With r²SCAN, we obtain for grossite (CaAl$_4$O$_7$) a bulk modulus of 123 GPa. Experiment gives CaAl4O7 (C2/c) a bulk modulus of 123 GPa (single crystal, high-pressure synchrotron single-crystal X-ray diffraction). With r²SCAN, we obtain for rhombohedral Ca$_2$Ag$_6$Ga (No. 166) a second-order elastic constant C$_{11}$ of 97.9 GPa, a second-order elastic constant C$_{12}$ of 52.2 GPa, a second-order elastic constant C$_{13}$ of 56.9 GPa, a second-order elastic constant C$_{33}$ of 103 GPa, a second-order elastic constant C$_{44}$ of 20.5 GPa and a second-order elastic constant C$_{14}$ of 5.7 GPa. With r²SCAN, we obtain for a monoclinic Ti$_3$Se$_4$(001) slab (No. 12) (top layer half a layer of Se, then half a layer of Ti, half a layer of Se and Ti) a local magnetic moment of the topmost Ti atoms of 0.92 μB. Calculations on Ge2Sb2Se5 (P-3m1) with HSE06 with spin–orbit coupling yield an intrinsic a-axis conductivity normalised by the relaxation time τ at 300 K of 0.00049 ×10¹⁸ per Ω m s, an intrinsic a-axis conductivity normalised by the relaxation time τ at 600 K of 0.065 ×10¹⁸ per Ω m s, an intrinsic a-axis conductivity normalised by the relaxation time τ at 900 K of 0.49 ×10¹⁸ per Ω m s, an undoped electrical conductivity over relaxation time along the c axis at 300 K of 0.00017 ×10¹⁸ per Ω m s, an undoped electrical conductivity over relaxation time along the c axis at 600 K of 0.020 ×10¹⁸ per Ω m s and an undoped electrical conductivity over relaxation time along the c axis at 900 K of 0.18 ×10¹⁸ per Ω m s.